| formula | linear thermal expansion coefficient [10⁻⁶/K], experimental |
|---|---|
| MnB2 (P6/mmm, powder, along c, 300 K) | 14.6 |
| V2O5 (Pmmn, powder, 303 to 902 K) | 17.2 |
| TcO2 (P21/c, powder, along c, 298 to 873 K) | 7.5 |
| Na2SO4 (Fddd, powder, along c, 303 K) | 18 |